Calculated properties

With r2SCAN, we obtain for TiPd5Au4 in C2/m a convex hull distance ΔE<sub>hull</sub> of 44 meV/atom, an energy of cohesion of 4.18 eV/atom, a density of states at the Fermi level of 0.42 per eV per atom, a bare electronic specific heat coefficient γ of 9.9 mJ/(mol K²), a mass per unit volume of 14.32 g/cm3 and an energy of formation including the spin-orbit interaction of -0.309 eV/atom.
With r2SCAN, we obtain for VMo<sub>2</sub>Si in P4<sub>2</sub>/mmc a convex hull distance ΔE<sub>hull</sub> of 30 meV/atom, an energy of cohesion of 5.58 eV/atom, a density of states at the Fermi level of 0.49 per eV per atom, a bare electronic specific heat coefficient γ of 4.56 mJ/(mol K²) and a mass per unit volume of 8.03 g/cm3.
With r²SCAN+rVV10, we obtain for BaCoGe in Cmme a convex hull distance ΔE<sub>hull</sub> of 138 meV/atom, an energy of cohesion of 4.12 eV/atom, a density of states at the Fermi level of 0.49 per eV per atom, a bare electronic specific heat coefficient γ of 3.45 mJ/(mol K²) and a mass per unit volume of 5.36 g/cm3.
Calculations on MgAu<sub>12</sub>Al<sub>6</sub> in R-3 with r2SCAN yield a convex hull distance ΔE<sub>hull</sub> of 69 meV/atom, an energy of cohesion of 3.69 eV/atom, a density of states at the Fermi level of 0.28 per eV per atom, a bare electronic specific heat coefficient γ of 12.5 mJ/(mol K²), a mass per unit volume of 12.76 g/cm3 and an energy of formation including the spin-orbit interaction of -0.324 eV/atom.
Calculations on Ba<sub>2</sub>YAg<sub>3</sub>Bi<sub>4</sub> in P-4m2 with r²SCAN+rVV10 yield a convex hull distance ΔE<sub>hull</sub> of 107 meV/atom, an energy of cohesion of 3.45 eV/atom, a density of states at the Fermi level of 0.40 per eV per atom, a bare electronic specific heat coefficient γ of 9.5 mJ/(mol K²), a mass per unit volume of 8.24 g/cm3 and an energy of formation including the spin-orbit interaction of -0.585 eV/atom.
With PBEsol+DMFT at 600 K with a fixed double counting, we obtain for La<sub>12</sub>Co<sub>6</sub>Pb in Im-3 a percentage of magnetic-ion-derived states at the poorer edge of the DMFT gap E<sub>g</sub>, reported as 0 if E<sub>g</sub> is zero or set by a wide band of 0.00 % and an electronic heat capacity coefficient by DMFT of 25.7 mJ/(mol K²).
With r2SCAN, we obtain for AgZn<sub>6</sub>Al<sub>2</sub> in C2/m a convex hull distance ΔE<sub>hull</sub> of 45 meV/atom, an energy of cohesion of 2.07 eV/atom, a density of states at the Fermi level of 0.21 per eV per atom, a bare electronic specific heat coefficient γ of 4.32 mJ/(mol K²) and a mass per unit volume of 6.36 g/cm3.
Calculations on Cu2ZnSnS4 in I-42m with PBEsol yield a wavenumber of the lowest-lying optical phonon at the Brillouin zone centre (negative if imaginary) of 70.04 1/cm, a mean linear expansion coefficient α at room temperature of 7.898 10⁻⁶/K, a Grüneisen parameter at room temperature of 0.985, a molar heat capacity at constant pressure and 300 K of 183.12 J/(mol K) and an entropy (298.15 K) of 252.88 J/(mol K). When Cu2ZnSnS4 (I-4) is measured, the heat capacity is 190 J/(mol K) (polycrystal, 295 K, relaxation calorimetry).